1. Na2PtCuAl4Si2 (I4/mmm): r2SCAN atomic volume 17.7 Å³/atom
2. InTiAl2Sb4 (I-4): vdW-DF2 atomic volume 34.6 Å³/atom
3. Mg3YTe4 (Cmmm), +2% biaxial strain in the (001) plane: PBEsol atomic volume 27.5 Å³/atom
4. MnAsS4 (C2/m): rVV10 atomic volume 19.6 Å³/atom
5. Sn4SiCGe4 (P1), at 1 GPa: PBEsol atomic volume 23.4 Å³/atom
6. Li2Mg2TlGaO6 (C2), +0.75% biaxial strain in the (001) plane: MACE-MPA-0 (machine-learned potential) atomic volume 10.4 Å³/atom
7. Hf3TiSi4 (Pm): r2SCAN atomic volume 16.4 Å³/atom
8. Pd6S (P-31c): r2SCAN atomic volume 15.3 Å³/atom
9. Ga6GeAs4TeSe4 (P1): r2SCAN atomic volume 24.6 Å³/atom
10. Cs2MgCl4 (I4/mmm): PBEsol atomic volume 30.4 Å³/atom [lab value: Cs2MgCl4 (Pnma): volume 34.72 Å³/atom (diffraction)]
11. Ba2ZrNbO6 (Fm-3m): r2SCAN atomic volume 14.3 Å³/atom
12. cristobalite-type boron orthophosphate (I-4), at 8 GPa: MS2 atomic volume 9.4 Å³/atom [lab value: BPO4 (I-4) at ambient pressure: volume 10.38 Å³/atom (diffraction)]
13. K3PuV2O8 (P-3m1): r2SCAN atomic volume 16.8 Å³/atom
14. Rb3AcBi2S6 (C2/m): r2SCAN+rVV10 atomic volume 29.7 Å³/atom
15. Ca8Ag2In (Cm): r2SCAN atomic volume 32.9 Å³/atom
16. titanium(III) nitride (Pm-3m): PBEsol atomic volume 11.4 Å³/atom [lab value: TiN (Fm-3m): volume 9.51 Å³/atom (diffraction)]